Calculated properties

compound, space group, case, theory, remark, result, expt.
tetragonal SrBe2N2, I4/mcm, Li-on-Be substitution (LiBe), DFT-HSE06, further charges may be stable, transition level ε(0/-) measured from the VBM 0.81 eV; transition level ε(0/-) measured down from the CBM 2.26 eV, -
orthorhombic Hf2ZrN4, Cmcm, -, r²SCAN + SOC, "The undoped crystal's own electrons and holes change the coefficient by 10 μV/K or more up to 10¹⁸ per cm³ at 300 K, up to 10¹⁹ at 600 K and up to 10²⁰ at 900 K, and the second set's often at heavier doping and lower temperature too. Those values, of which some even have their sign reversed, hang on the gap, and on giving electrons and holes the same relaxation time. r2SCAN usually makes a gap too narrow. HSE06 gives these bands a gap of 0.72 eV", Seebeck tensor component S_cc at room temperature without doping 152 uV/K; Seebeck tensor component S_cc at 600 K without doping 126 uV/K; Seebeck tensor component S_cc at 900 K without doping 113 uV/K, -
Pt, P63/mmc, -, DFT-r2SCAN, -, real part ε_1 of the complex permittivity for 633 nm light -24; imaginary permittivity ε″ at 633 nm 20, -
PtBi2Se, R-3m, "(11-20) surface, 4.0 Å film", TM, -, DOS within ~0.2 eV of E_F 0.250 states/eV per atom, -
orthorhombic SiO2, Cmcm, -, DFT-r2SCAN, -, effective electron mass in the c direction 0.59 m_e; effective mass of electrons along the crystallographic b axis 0.66 m_e; effective electron mass in the a direction 0.68 m_e, "SiO2 (amorphous): electron mass = 0.5 m_e (film, tunnelling effective mass, thermally grown thin oxide, Fowler-Nordheim tunnelling)"
monoclinic CsBiN, C2/m, -, r²SCAN+rVV10, -, absorptive part ε_2 of the interband dielectric function averaged from 800 to 2500 nm 12, -
tetragonal MnO2, P42/m, -, DFT-HSE06, -, maximum absolute site-projected moment within Mn spheres 2.70 Bohr magnetons, "MnO2 (rutile, P42/mnm): ordered moment = 2.34 μB (for Mn, neutron scattering)"
cristobalite-like GeSe2, I-42d, interstitial Ge, DFT-HSE06, further charges may be stable, transition level ε(2+/0) measured from the VBM 1.30 eV; transition level ε(2+/0) measured down from the CBM 1.16 eV; transition level ε(0/2-) measured from the VBM 1.94 eV; transition level ε(0/2-) measured down from the CBM 0.52 eV, -
PtTe(0001)/SrCaGe(100) junction, -, -, r²SCAN+rVV10, -, minimum interfacial distance 3.14 Å; interfacial dipole 2.40 eV, -
monoclinic C2H9N4O4Sb, Cc, -, DFT (LDA), doubtful: it includes the strain energy of another functional's geometry, ΔE_f -0.87 eV atom⁻¹, -
monoclinic Na3Ca2NpS6, C2/m, -, r²SCAN shifted to the HSE06 gap, -, long-wavelength limit of the optical refractive index n_∞ 2.24; high-frequency dielectric constant ε_∞ 5.03; RI at 589 nm 2.48; long-wavelength birefringence 0.088; birefringence at a wavelength of 589 nm 0.169; direct absorption onset at α = 1 μm⁻¹ 2.01 eV, -
monoclinic BiZnVO5, P21/c, -, "HSE06 (on a learned potential's structures, which DFT didn't relax again where its forces were small, with any size correction from that potential's own relaxations, and in HSE06's lattice)", -, copper interstitial migration energy along the most favorable pathway (HSE06) 0.538 eV, -